Simulation summary

We ran HSE06 on Co3Ge (P63/mmc) (remark: doubtful) and found that its V/N is 11.9 Å³ per atom. We ran r2SCAN on Sc2FePd (P4/mmm) and found that its V/N is 16.3 Å³ per atom. We ran r2SCAN on ZnScY (I4mm) and found that its V/N is 23.5 Å³ per atom. We ran MACE-MPA-0 (machine-learned potential) on Y2LuAlO (P4/mmm) (at 15 GPa) and found that its V/N is 18.2 Å³ per atom. We ran r²SCAN+U on barium manganese carbonate (R-3) and found that its V/N is 13.0 Å³ per atom. When Zn2Cu4Ca (I4/mmm) is calculated with MACE-MPA-0 (machine-learned potential), the V/N is 15.3 Å³ per atom. When AuLiS (Fddd) is calculated with r2SCAN, the V/N is 19.1 Å³ per atom. Measurements on it find a volume of 18.69 Å³/atom (153 K, diffraction). When PtLa6As2Se3 (C2/m) is calculated with r²SCAN+rVV10, the V/N is 28.6 Å³ per atom.